Computed values

Crystal	Symmetry	System	Functional	Remark	Result	lab value
Y₄AgS₂	Cmcm	-	r²SCAN	-	ε″ (interband, 3 eV) 6.6; ε″ (interband, 5 eV) 5.8	-
rhombohedral potassium metaniobate	-	+2.4% biaxial strain in the (11-20) plane, other dimensions held	AM05	-	total energy per atom referenced to zero strain 12.30 meV atom⁻¹; mean in-plane normal stress in the tension-positive convention 5.774 GPa	-
YCoGa	Pnma	neutral Ga vacancy, Ga-rich	r²SCAN	ends as Co on Ga's site beside a vacancy of Co	ΔE_f 2.77 eV	-
Cu(111)–HfO₂(210) (polar orthorhombic hafnia type) interface	-	-	r²SCAN+rVV10	-	interface spacing 1.82 Å	-
KI	Pm-3m	-	r²SCAN+rVV10 shifted to the HSE06 gap	-	photon energy at which the direct absorption coefficient reaches 10 μm⁻¹ 5.57 eV; absorption coefficient at 589 nm from direct transitions 0.00 per μm; photovoltaic efficiency limit of a 0.5 μm film from direct optical transitions 0.0 %	-
Ba₂YBiO₆	C2/m	-	r²SCAN	-	strongest infrared line wavenumber 546 cm-1; I_IR of the strongest band 1152 km/mol; IR intensity summed over all modes 8432 km/mol; highest LO frequency of the IR-active modes 654 cm-1	-
AlSiTe	R-3m	-	rev-vdW-DF2	-	lowest q = 0 optical phonon frequency ν_opt (minus sign if imaginary) 43.77 cm-1	-
LaLiCdAs2	P3m1	-	r²SCAN0	-	theoretical direct gap E_g,dir 2.531 eV	-
C₄H₄N₂OS	P2₁/c	-	HSE	-	theoretical E_g 3.24 eV	-
Ca4Ni3In16	P4/mmm	-	r²SCAN	-	K_0 58 GPa	-
In₂SiS₃	P-1	-	r²SCAN+rVV10	-	mean Bader atomic volume of indium 28.2 Å3; mean Bader atomic volume of silicon 5.7 Å3; mean Bader atomic volume of sulfur 29.4 Å3	-
Hf₃Zn₂Ga	P4/mmm	-	PET-OMat-S (machine-learned potential)	-	enthalpy of formation -0.24 eV/atom	-
Cs3RbK2Cl6	C2/m	-	r²SCAN+rVV10	-	effective mass of electrons at an angle of 2° to the normal of the ab plane 0.46 m0; electron effective mass perpendicular to that direction 0.43 m0	-
Sc₂Pd₃ZnSi₄	P-4m2	-	MACE-MPA-0 (machine-learned potential)	-	K_0 128 GPa	-
TiNbMnRh	P4mm	-	r²SCAN	-	slope of ln(magnetic moment) vs. ln(volume) 1.54; bulk modulus −V(∂P/∂V) 151 GPa	-
BaNiF₆(10-10) [R-3m] grown on TaON(100) [P2₁/c]	-	-	r²SCAN+rVV10	-	ideal work of separation 0.791 J/m2; d_min (film–substrate) 2.13 Å; dipole-induced potential shift at the interface -0.0930 eV	-
Ru₂Ga₃	I4/mmm	-	PBEsol+SOC	-	N(E) within ~0.2 eV of E_F 0.463 states/eV per atom	-
Ba₂CuHgO₄ (Hg-1201)	P4/mmm	-	r²SCAN	-	maximum atomic magnetic moment μ_max 0.48 Bohr magnetons; μ_0M_s 0.00 T; lowest energy among non-FM spin configurations, referenced to FM -52 meV per magnetic atom	-
Mg₄P₆N₁₂Se	I-43m	-	r²SCAN	signs depend on the cell's orientation	r41 (ionic) -0.11 pm/V	-
IOF₃ (iodine oxytrifluoride)	P2₁2₁2₁	-	r²SCAN+rVV10 and r²SCAN	-	strongest infrared line wavenumber 481 cm-1; I_IR of the strongest band 555 km/mol; IR intensity summed over all modes 2356 km/mol; highest LO frequency of the IR-active modes 848 cm-1	-
Sm₄O₄Se₃	Amm2	-	r²SCAN	-	maximum longitudinal piezoelectric modulus e 1.11 C/m2; hydrostatic d coefficient magnitude 0.5 pC/N; effective g_33 along the optimum direction 188 mV m/N; maximum thickness-mode electromechanical coupling coefficient k_t² 4.2 %; peak electromechanical coupling k² of the shear thickness mode 41.6 %; maximum effective transverse piezoelectric stress constant of a clamped thin film 2.78 C/m2	-
TlVAsI₆	P312	-	r²SCAN + SOC	-	μ_orb of V (spins ∥ [120]) 0.009 Bohr magnetons; μ_orb of I (spins ∥ [120]) 0.002 Bohr magnetons	-
KFeF₄ (potassium tetrafluoroferrate(III))	Cmcm	-	r²SCAN+U and HSE06	-	static relative permittivity 6.6	-
C₁₈H₁₇BrN₂O₂	P2₁	-	r²SCAN+rVV10	-	NN C–Br separation 1.91 Å	-
RhSn2	I4/mcm	-	r²SCAN	-	cell volume per atom 19.7 Å3/atom	volume = 19.25 Å³/atom (diffraction)
YMnAlS₄	Imma	-	r²SCAN shifted to the HSE06 gap	-	refractive index n along [100] at λ = 589 nm 2.50; refractive index along the b axis at 589 nm 2.56; real part of the refractive index for E ∥ c at 589 nm 2.52	-
Ca2PdZn2	Immm	-	HSE	-	lowest q = 0 optical phonon frequency ν_opt (minus sign if imaginary) 69.92 cm-1	-
K3Zn2F7	I4/mmm	Li on Zn's site, in the growth that favours it most	r²SCAN with HSE06 band edges	further charges may be stable	defect formation enthalpy with the Fermi energy at midgap -1.58 eV	-
NbCu3Al	Cmcm	-1.5% uniaxial strain along [001]	r²SCAN	-	cell volume per atom 13.4 Å3/atom	-
Nb12GaSn3	Pmmm	-	r²SCAN	-	reflectivity (450 nm) 54 %; reflectivity (550 nm) 55 %; reflectivity (633 nm) 57 %; reflectivity (650 nm) 57 %	-
Sr₂Sn(OH)₈	P2₁/c	-	r²SCAN	-	Pugh's ductility index (B/G) 1.79; longitudinal sound velocity v_L 5.17 km s⁻¹; shear wave velocity 2.93 km s⁻¹; average speed of sound 3.26 km s⁻¹; Debye temperature T_D 453 K; κ_ph,min 1.3 W/mK	-
Li₂TlPS₄	I-42m	-	r²SCAN	-	distance to the convex hull 6 meV atom⁻¹; atomisation energy per atom 3.44 eV/atom; crystallographic density D_x 3.60 g/cm^3; spin-orbit-corrected formation energy per atom -0.869 eV/atom	-